compound, symmetry, system, method, remark, result, measured
barium molybdate, No. 11, -, HSE06+BSE, -, electron–hole binding energy of the lowest direct excitonic state 2.278 eV; lowest bright exciton energy 4.338 eV; 589 nm refractive index with excitonic contributions included 1.950, -
SrLa2SnO6, No. 146, on the lattice of CaLa2SnO6, HSE06+BSE, doubtful, electron–hole binding energy of the lowest direct excitonic state 0.523 eV; lowest bright exciton energy 5.471 eV; 589 nm refractive index with excitonic contributions included 2.079, -
anatase (titanium dioxide), -, "-1.5% uniaxial strain along [100], other dimensions held", HSE06+BSE, -, electron–hole binding energy of the lowest direct excitonic state 0.363 eV; lowest bright exciton energy 3.732 eV; strong-absorption onset (α = 10 μm⁻¹) 3.590 eV; 589 nm reflectivity 19.02 %; real part of the complex refractive index at 589 nm 2.547, "TiO2 (I41/amd): exciton binding = 0.18 eV (for the direct exciton, relative to the direct gap, at 20 K, by photoemission and ellipsometry, on an n-doped single crystal); unstrained TiO2 (anatase, I41/amd): refractive index = 2.54 (at 589 nm, mean of principal indices)"
KLaCl4, No. 123, -, HSE06+BSE, doubtful, electron–hole binding energy of the lowest direct excitonic state 1.246 eV; lowest bright exciton energy 4.358 eV; 589 nm refractive index with excitonic contributions included 1.881, -
BaMg2P2O8, No. 147, -, HSE06+BSE, -, electron–hole binding energy of the lowest direct excitonic state 1.177 eV; 589 nm refractive index with excitonic contributions included 1.632, -
chlorine azide, No. 36, at 4 GPa, HSE06+BSE, -, electron–hole binding energy of the lowest direct excitonic state 2.566 eV; lowest bright exciton energy 2.801 eV, -
LaYV2O8, I-4m2, -, HSE06+BSE, doubtful, electron–hole binding energy of the lowest direct excitonic state 1.114 eV; lowest bright exciton energy 3.902 eV; 589 nm refractive index with excitonic contributions included 2.119, -
alpha-bismuth triborate, -, -, HSE06+BSE, -, electron–hole binding energy of the lowest direct excitonic state 0.842 eV; lowest bright exciton energy 4.900 eV; 589 nm refractive index with excitonic contributions included 1.996, "refractive index = 1.757 (single crystal, at 1064 nm, least principal value, 298 K)"